HfPd3Pt4 intermetallic (space group Immm, orthorhombic); r2SCAN meta-GGA (remark: metallic, and in good metals electrons carry most of the heat); Pugh's ratio B/G: 2.77; longitudinal sound velocity: 4.43 km s⁻¹; v_t: 2.19 km s⁻¹; average sound velocity: 2.45 km s⁻¹; Debye temperature: 293 K; amorphous limit of the lattice thermal conductivity: 0.79 W/(m·K)
CoGeS (space group P2_1, monoclinic); r2SCAN meta-GGA; single-crystal elastic constant C46: -23.1 GPa
Ca3Hg2In (space group P4/mmm); r2SCAN meta-GGA; Hg 5d electron count per atom (filled states): 10; occupied Hg 5d band center relative to the Fermi level: -7.57 eV; In 5s electron count per atom (filled states): 1.6; occupied In 5s band center relative to the Fermi level: -5.18 eV; In 5p electron count per atom (filled states): 3.0; occupied In 5p band center relative to the Fermi level: -1.45 eV
Pd2PtSn4 (space group C2/m); r2SCAN meta-GGA; Sn 5p electron count per atom (filled states): 2.5; occupied Sn 5p band center relative to the Fermi level: -3.34 eV
wurtzite CuI (space group P6_3mc, hexagonal); r2SCAN+SOC; 900 K thermoelectric power (TEP) without doping: -620 μV/K
C10H24BrN2NaO5 (space group C2, monoclinic), conduction electrons; r2SCAN+SOC (remark: The electrons are so heavy that they may hop rather than move in bands, which the calculation assumes); peak relaxation-time-normalized power factor at 300 K: 7.5 ×10¹⁰ W/(m K² s); peak relaxation-time-normalized power factor at 600 K: 7.7 ×10¹⁰ W/(m K² s); peak relaxation-time-normalized power factor at 900 K: 7.7 ×10¹⁰ W/(m K² s)
Nb6RuAu intermetallic (space group Pm-3, cubic); r2SCAN meta-GGA; unit-cell edge length a: 5.179 Å; D_calc: 10.23 g/cm^3; average nearest-neighbour interatomic distance: 2.625 Å
Ag2HgGeTeS3 (space group Cm, monoclinic); r2SCAN+SOC (remark: The undoped crystal's own electrons and holes change the coefficient by 10 μV/K or more up to 10¹⁸ per cm³ at 300 K, up to 10¹⁹ at 600 K and up to 10²⁰ at 900 K, and the second set's often at heavier doping and lower temperature too. Those values, of which some even have their sign reversed, hang on the gap, and on giving electrons and holes the same relaxation time. r2SCAN usually makes a gap too narrow. HSE06 gives these bands a gap of 0.80 eV); σ/τ in the direction of maximum conductivity at zero doping and T = 300 K: 0.014 ×10¹⁸ per Ω m s; σ/τ in the direction of maximum conductivity at zero doping and T = 600 K: 0.47 ×10¹⁸ per Ω m s; σ/τ in the direction of maximum conductivity at zero doping and T = 900 K: 1.8 ×10¹⁸ per Ω m s; intrinsic conductivity per relaxation time σ/τ at 300 K along the second most conductive axis: 0.011 ×10¹⁸ per Ω m s; intrinsic conductivity per relaxation time σ/τ at 600 K along the second most conductive axis: 0.36 ×10¹⁸ per Ω m s; intrinsic conductivity per relaxation time σ/τ at 900 K along the second most conductive axis: 1.4 ×10¹⁸ per Ω m s
Y8AuTe4Se3 (space group R-3m, rhombohedral); r2SCAN+rVV10; real part of the dielectric function at 633 nm: 0.14; ε″(633 nm): 7.1
α-AgGaO2 (space group R-3m, rhombohedral); revPBE+D3; unit-cell edge length a: 2.997 Å; c: 18.732 Å; vs expt.: a = 2.991, c = 18.555 Å (3-layer polytype, powder XRD)
Y6Ge2PSe3 (space group C2/m, monoclinic); r2SCAN meta-GGA; single-crystal elastic constant C11: 166 GPa; single-crystal elastic constant C12: 28.3 GPa; single-crystal elastic constant C13: 31.4 GPa; single-crystal elastic constant C22: 145 GPa; single-crystal elastic constant C23: 59.3 GPa; single-crystal elastic constant C33: 138 GPa
Sb2S (space group P-3m1, trigonal); r2SCAN+rVV10; volume per atom: 27.4 Å³/atom
AgF3 (space group Pnma); HSE06 hybrid DFT; largest magnitude of the magnetisation integrated over one Ag-centred atomic sphere: 0.89 μ_B
silver chromium selenide AgCr2Se4 (space group R-3m, rhombohedral), (01-15) facet; r2SCAN meta-GGA; surface energy σ: 0.43 J/m2
Sr2Ca2Ni3C5 (space group C2/m); r2SCAN meta-GGA; single-crystal elastic constant C44: 29.5 GPa; single-crystal elastic constant C55: 71.3 GPa; single-crystal elastic constant C66: 15.1 GPa; single-crystal elastic constant C15: -15.4 GPa; single-crystal elastic constant C25: -0.5 GPa; single-crystal elastic constant C35: -14.4 GPa
Y4ScRu5 intermetallic (space group P4/mmm, tetragonal), Sc–Y antisite pair, charge: 0; r2SCAN meta-GGA; formation energy of a close antisite pair: 0.01 eV